DFT results

CsKMnBr4 (P21/m) was studied in HSE, where its maximum magnitude of the atomic-sphere moment μ(Mn) equals 4.39 Bohr magnetons.

MnFe2 (Cmcm) was studied in r²SCAN, where its ε1 at 633 nm equals -1.3 and its ε2 at 633 nm equals 18.

Within r2SCAN shifted to the HSE06 gap, K3Ti2TaO8 (#164) is found to have a direct optical absorption onset E_onset at 1 μm⁻¹ of 4.75 eV, a calculated optical absorption onset relative to Eg of 0.18 eV, a direct optical absorption onset E_onset at 10 μm⁻¹ of 5.41 eV, a 589 nm absorption coefficient due to k-conserving transitions of 0.00 per μm and a photovoltaic efficiency limit of a 0.5 μm film from direct optical transitions of 0.0 %.

CuSeO3 (#11) (lattice fixed to that of AgSeO3) was studied in GGA-PBEsol, where its magnetic moment equals 0.12 Bohr magnetons per atom. When unstrained CuSeO3 (Pnma) is measured, the saturation moment per atom is 0.16 μB (powder, SQUID magnetometry in 1 T).

Sr3TiIrO7 (#107) was studied in HSE, where its calculated Eg (one spin channel) equals 1.35 eV.

A neutral Ca vacancy in CaRhGeSi2 (I4mm) (25-atom cell) was studied in LAK, where its mean density of states in a window of roughly ±0.4 eV centred on EF equals 0.392 states/eV per atom.

Within r2SCAN+rVV10, CdS (R3m) is found to have a modulus of elasticity in shear of 15.9 GPa, a Young's modulus (Y) of 44.0 GPa, a Poisson's ratio σ of 0.38, a mass density of 4.79 g/cm^3, a bulk modulus of 63.0 GPa and an AU of 0.24. Measurements on CdS (P63mc) find a Young's modulus of 45 GPa and a Poisson's ratio of 0.364 (isotropic average of measured elastic constants). Measurements on CdS (greenockite, P63mc) find a bulk modulus of 60.7 GPa (single crystal, 298 K, adiabatic, constant electric field). Measurements on CdS (greenockite, hexagonal, P63mc) find a density of 4.82 g/cm³. Measurements on CdS (hexagonal, P63mc) find a shear modulus of 15 GPa (polycrystal, 293 K).

La4AgAu3 (#6) was studied in r²SCAN, where its La 5d partial density of states at the Fermi level per eV per La atom equals 0.93, its La 4f partial density of states at the Fermi level per eV per La atom equals 0.12, its Ag 4d partial density of states at the Fermi level per eV per Ag atom equals 0.034 and its Au 5d partial density of states at the Fermi level per eV per Au atom equals 0.050.

ZnHg5Se4Te2 (#156) was studied in PET-OMAD-S (machine-learned potential), where its V/N equals 29.6 Å^3/atom.

an InSe(20-1) slab (#12) was studied in r2SCAN+rVV10, where its surface ionization energy equals 5.80 eV.

Within r²SCAN, MgZrO3 (R3c) is found to have a maximum Pockels coefficient r_max of 9.28 pm/V, a (n³r)_max of 71.8 pm/V and a maximum electro-optic figure of merit n³r/ε (ε along the field) of 3.85 pm/V.

Within r²SCAN, Sc6Mn2Ga (#71) is found to have a per-atom electron population of the occupied Ga(4p) states of 3.0 and a normalized first moment of the occupied Ga 4p projected density of states about EF of -1.96 eV.

La2Cu2O5 (#55) was studied in r2SCAN+U, where its site magnetic moment (max.) equals 0.64 Bohr magnetons and its magnetization equals 0.00 T.

ZnTeO4 (#13) was studied in HSE, where its calculated lowest direct band-gap energy E_dir equals 3.220 eV.

NaLiPbCl4 (#74) was studied in r2SCAN shifted to the HSE06 gap + SOC, where its direct optical absorption onset E_onset at 1 μm⁻¹ equals 4.29 eV, its calculated optical absorption onset relative to Eg equals 0.26 eV, its direct optical absorption onset E_onset at 10 μm⁻¹ equals 4.40 eV, its 589 nm absorption coefficient due to k-conserving transitions equals 0.00 per μm and its photovoltaic efficiency limit of a 0.5 μm film from direct optical transitions equals 0.0 %.

NaScSSe (P3m1) was studied in HSE (remark: doubtful), where its me* equals 1.13 m_e.